First-principles data

Within r²SCAN, IrAgZn2 (space group P4/mmm) is found to have an avg. Bader charge (Ir) of -0.86 e, an avg. Bader charge (Ag) of -0.13 e and an avg. Bader charge (Zn) of 0.49 e.
KAu(SO4)2 (space group P-1, #2) was studied in r²SCAN, where its electron effective mass m* equals 14.00 m0.
iron(III) oxychloride (FeOCl) (space group Pmmn, #59) (at 300 K) was studied in r²SCAN+U+rVV10, where its median velocity of phonons carrying heat along the best-conducting direction equals 3.1 km s⁻¹ and its κ-weighted median phonon lifetime for transport along the most conductive direction equals 14 ps.
Within r²SCAN, NdMgPt intermetallic (space group P-62m, #189) is found to have an electron–phonon coupling constant λ of 0.77, a partial λ of the lowest three phonon branches relative to λ_tot of 21 %, a superconducting critical temperature T_c in the absence of 4f moments of 3.6 K, an anisotropic-gap critical temperature with the 4f electrons treated as non-magnetic of 3.8 K, a critical temperature T_c from McMillan's formula with 4f magnetism ignored of 3.8 K and an Allen-Dynes superconducting critical temperature in the absence of 4f moments of 4.0 K.
TlCuAsO4 (space group C2/c, #15) was studied in r²SCAN, where its theoretical smallest direct band-gap energy E_g,dir equals 1.66 eV and its theoretical band gap with SOC equals 1.61 eV.
FeTiO3 (space group P1) was studied in r²SCAN+U and HSE06, where its frequency ω of the strongest infrared-active mode equals 283 1/cm, its integrated molar absorption coefficient of the strongest IR band equals 902 km/mol, its infrared intensity sum equals 6015 km/mol and its frequency of the highest polar LO mode equals 777 1/cm.
Within r²SCAN+rVV10, InSe(0001) (P-6m2) on a rhombohedral BaSiF6(11-20) substrate is found to have a work of separation (WoS) of 0.192 J m⁻², a shortest film–substrate distance of 2.98 Å and an interface dipole potential of -0.0812 eV.
Cd2Si2As3P (space group C2, #5) was studied in HSE06 + spin-orbit coupling, where its intrinsic conductivity normalised by the relaxation time τ at 900 K equals 0.00010 ×10¹⁸ per Ω m s.
Mn2TiSe6 (manganese titanium selenide) (space group C2/m, #12) was studied in r²SCAN+rVV10, where its Fermi-level density of states equals 0.096 per eV per atom.
Within r²SCAN, YScMn2Si2 (space group P4mm) is found to have a resistivity–mean free path product along the worst axis of 46.1 ×10⁻¹⁶ Ω m².
Within r²SCAN, Hf5Rh4Pd intermetallic (space group P4/mmm, #123) is found to have a resistivity–mean free path product along the worst axis of 20.5 ×10⁻¹⁶ Ω m².
An atomically thin sheet of copper dibromide (CuBr2) (space group C2/m, #12) (3 layers) was studied in rev-vdW-DF2, where its energy of cleavage equals 0.3 J m⁻².
Within r²SCAN's bands fitted to HSE06's (with spin-orbit coupling), Al2Si5As2 (space group P3m1, #156) is found to have a bandgap of the input band structure (HSE06 with spin-orbit coupling, negative if the bands overlap) of 0.29 eV.
Within r²SCAN, the (101) surface of ScTi2Ga4 (space group I4/mmm) (ending in 2 Ga over Ti) is found to have a surface energy per unit area of 1.5 J m⁻².
Nb5Pd (space group Cmmm) (+2% biaxial strain in the (010) plane) was studied in GGA-PBEsol, where its atomic volume equals 17 Å³/atom.
NiZn5 intermetallic (space group Amm2, #38) was studied in r²SCAN, where its colour parameter L* equals 82, its color coordinate a* equals -1, its CIE 1976 b* coordinate equals -4 and its colour coordinate C* (CIELAB) equals 4.
Within DFT-LDA, CaLaAlO4 (calcium lanthanum aluminum oxide) (space group I4mm, #107) is found to have a ΔE_f of -3.6 eV per atom.
lithium aluminum diselenide (LiAlSe2) (space group Pna21, #33) was studied in r²SCAN, where its mean Bader basin volume V_Bader of Li equals 3.9 Å^3, its mean Bader basin volume V_Bader of Al equals 6.2 Å^3 and its mean Bader basin volume V_Bader of Se equals 41.5 Å^3.
A (231) slab of TaMo4 intermetallic (space group I4/m, #87) was studied in r²SCAN, where its surface energy per unit area equals 3.3 J m⁻².
Within optPBE-vdW, SrAuSi (strontium gold silicide) (space group P-6m2, #187) (remark: without LO-TO splitting) is found to have a highest-frequency Γ mode without LO–TO splitting of 263 1/cm.
Within r²SCAN + spin-orbit coupling, free holes in cubic indium digermanate is found to have a S at carrier concentration 1e+18 cm⁻³ and T = 600 K of 847 μV/K, a S at carrier concentration 1e+19 cm⁻³ and T = 600 K of 649 μV/K, a S at carrier concentration 1e+20 cm⁻³ and T = 600 K of 450 μV/K and a S at carrier concentration 1e+21 cm⁻³ and T = 600 K of 251 μV/K.
magnesium thioaluminate (MgAl2S4) (space group R-3m, #166) was studied in r²SCAN+rVV10, where its atomic volume equals 21 Å³/atom. Measurements on MgAl2S4 (Pnma) find a volume of 19.10 Å³/atom (diffraction).
USeS (space group Pnma) was studied in r²SCAN, where its U-projected spin moment magnitude from a calculation with spin-orbit coupling equals 1.81 μB and its net spin moment μ_S from a spin-orbit calculation equals 1.90 μB per formula unit.
Within r²SCAN, a (001)-oriented Cu3PSe3S surface (space group Cm, #8) (top layer a half layer of Cu, then 2 Se, from the bulk band edges) is found to have a surface ionization potential (IP) of 4.5 eV.
Within r²SCAN shifted to the HSE06 gap, Sr3PuO6 (strontium plutonium oxide) (space group R-3, #148) is found to have an optical absorption edge at 1 μm⁻¹ (direct transitions only) of 2.91 eV, a theoretical onset energy in excess of the band gap E_g of 0.11 eV, an optical absorption edge at 10 μm⁻¹ (direct transitions only) of 4.28 eV, an optical absorption coefficient for vertical transitions at a wavelength of 589 nm of 0.00 per μm and a maximum theoretical PV efficiency for a 0.5-micrometer-thick absorber (direct absorption only) of 2.9 %.
MnGe6Se8 (space group R-3, #148) was studied in r²SCAN+rVV10, where its electron effective mass m_n* (density of states) equals 2.2 m0, its conduction-band effective DOS at 300 K equals 8.1e+19 cm⁻³, its spacing of the two lowest conduction bands in the spin channel of the CBM equals 0.00 eV, its energy distance to the bottom of the conduction band of opposite spin equals 0.95 eV, its effective hole mass equals 0.85 m0 and its m*_DOS,h equals 0.71 m0.
zavaritskite (BiOF) (space group P4/nmm) was studied in r²SCAN, where its E_hull equals 0.0 meV atom⁻¹, its cohesive energy (E_coh) equals 3.94 eV per atom, its ρ_calc equals 9.31 g/cm3 and its DFT+SOC formation energy equals -1.779 eV per atom. Measurements on BiOF (P4/nmm) find a density of 9 g/cm³ (zavaritskite, synthetic).
Within r²SCAN, LaCu6Ag6 intermetallic (space group Immm, #71) is found to have an avg. imaginary dielectric constant from band-to-band transitions (800–2500 nm) of 57.7, an average 700–1350 nm optical absorption per particle volume for a small spherical nanoparticle in water of 2.7 μm² per μm³ and an average 400–700 nm optical absorption per particle volume for a small spherical nanoparticle in water of 25.1 μm² per μm³.
Within r²SCAN+rVV10, AgAuIn2Se4 (silver gold indium selenide) (space group I-42m, #121) is found to have an Im ε_inter at ħω = 3 eV of 4.0 and an Im ε_inter at ħω = 5 eV of 6.9.
Within r²SCAN+rVV10 with HSE06 band edges, MoSeS on WSeTe (remark: this method failed a lab check: barrier for holes) is found to have a ΔE_v (WSeTe relative to MoSeS) of 1.534 eV.
Within r²SCAN+rVV10, Sr6Ge2ON (space group Fm-3m, #225) is found to have a principal EFG component V_zz at the N site of 0.00 ×10²¹ V/m².
Within HSE, the Ca_Ga–F_i complex in wurtzite gallium mononitride (space group P63mc, #186) (remark: Ca_Ga–F_i can rearrange into a lower defect) is found to have a μ_spin(q = -1) of 1 μB and a μ_spin(q = -2) of 0 μB.